compound	symmetry	system	functional	remark	result	measured
Eu3PbN	Pm-3m	151Eu Mössbauer spectroscopy	r²SCAN+rVV10	-	europium isomer shift referenced to EuF3 -6.0 mm/s; Eu quadrupole coupling constant -35.73 mm/s; europium electric field gradient (Vzz) -28.4 ×10²¹ V/m²; (Vxx − Vyy)/Vzz at the Eu site 0.00	-
Hf5CoSn3	P6_3/mcm	-	r²SCAN	-	(ρλ)_max (worst transport axis) 40.3 ×10⁻¹⁶ Ω m²; transport spin polarization Pt 3 %	-
K2BeF4	Pnma	-	r²SCAN + SOC	-	spin-orbit-induced spin splitting in the valence band 0.00 meV; VB spin-splitting coefficient α 0.00 eV Å; spin splitting ΔCB 0.00 meV; CB spin-splitting coefficient α 0.00 eV Å	-
talc-1A (Mg3Si4O10(OH)2)	-	-	r²SCAN+rVV10	-	G-modulus 34.8 GPa; Young's modulus 87.0 GPa; transverse contraction ratio 0.25; density 2.84 g/cm3; bulk modulus B 42.9 GPa; elastic anisotropy (universal index) 16	density 2.8 g/cm³ (talc, specific gravity), bulk modulus 35.5 GPa (talc, isothermal, Birch-Murnaghan fit, in situ P-V-T diffraction)
Hf2(CN2)N2	P-3m1	N vacancy, site 2d at 1/3 2/3 0.61	r²SCAN with HSE06 band edges	further charges may be stable	FWHM at 300 K of the luminescence from electron capture by a centre of charge +2 0.49 eV	-
MnPd2Zn	I4/mmm	-	r²SCAN	-	imaginary part of the interband dielectric function at 3 eV 12; imaginary part of the interband dielectric function at 5 eV 6.2	-
LaPdAu2	Cmcm	-	r²SCAN	-	compression modulus 108 GPa	-
TiTa3C3Si	R3m	-	r²SCAN	-	atomic volume 12.3 Å³/atom	-
cristobalite-like boron phosphate	-	electron carriers	HSE06 + SOC	-	Seebeck coefficient α for a doping density of 1e+18/cm³ at 600 K -508 μV/K; Seebeck coefficient α for a doping density of 1e+19/cm³ at 600 K -312 μV/K; Seebeck coefficient α for a doping density of 1e+20/cm³ at 600 K -135 μV/K	-
Ag2MoO4	Fd-3m	on the r2SCAN structure	DD-r²SCANH with spin-orbit coupling	-	theoretical energy gap 4.18 eV	optical gap 3.38 eV (the highest of five samples, the lowest being 3.30 eV, at an unstated temperature, by diffuse reflectance, on a powder)
EuSnBr4	R-3m	-	r²SCAN+rVV10	-	N_5d(EF) of Eu in states/(eV·Eu atom) 0.004; N_4f(EF) of Eu in states/(eV·Eu atom) 0.99; N_5s(EF) of Sn in states/(eV·Sn atom) 0.00; N_5p(EF) of Sn in states/(eV·Sn atom) 0.006; N_4p(EF) of Br in states/(eV·Br atom) 0.004	-
rhombohedral MoS2(0001) with a cubic HfRu(110) overlayer	-	-	r²SCAN+rVV10	-	minimum interfacial distance 2.30 angstrom; dipole-induced potential shift at the interface -0.489 eV	-
Cd3S2Se	P6_3mc	at 2 GPa	r²SCAN	-	theoretical energy gap 1.32 eV	-
BeCd3S4	P-43m	-	r²SCAN+D3(BJ)-ATM	-	theoretical direct gap Eg,dir 2.239 eV	-
Bi2Sn3Te6	R-3m	-	HSEsol	without spin-orbit coupling	theoretical energy gap 0.47 eV	-
Ba7Al4Bi9	Pmmn	-	r²SCAN+rVV10	-	DOS-weighted average of E − EF over occupied Bi 6p states -2.06 eV	-
Zr0.364Sn0.636Se2	P-3m1	random substitutional alloy	r²SCAN+rVV10	-	energy of mixing 43.2 meV/atom; mixing enthalpy interaction parameter 0.560 eV per shared site; density 5.60 g/cm3; relative excess volume V^E/V_Vegard 1.1 %	-
KSbClF3	Pbca	-	r²SCAN	without LO-TO splitting	top zone-centre optical mode 570 1/cm	-
(SiO2)0.942(La2O3)0.058 glass	-	-	r²SCAN+rVV10	a learned potential made the glass	dielectric constant (electronic part) 2.37; ε_static 5.58	-
FeTiO3 (ferrous titanate)	Cc	-	r²SCAN+U, with HSE06's ε∞	-	static k value 25.2	-
Pd8Bi2Sb	C2/m	-	r²SCAN	-	shortest Pd–Sb bond length 2.68 angstrom; shortest Pd–Bi bond length 2.75 angstrom	-
K3AuGe4	Pmmn	-	r²SCAN	-	∂Eg/∂p -52.4 meV/GPa; theoretical slope of Eg versus the natural logarithm of volume 1.06 eV; theoretical derivative of the smallest direct gap with respect to ln V 0.61 eV; bulk modulus B 20.1 GPa	-
CuSiO3 (copper metasilicate)	Pmma	-1% (001) biaxial strain	SevenNet-0+D3(BJ) (machine-learned potential)	not the ground state; without LO-TO splitting	top zone-centre optical mode 913 1/cm	-
CsHg2	Imma	-	r²SCAN	-	minimum Hg–Hg interatomic distance 3.12 angstrom; shortest Cs–Hg bond length 3.80 angstrom	-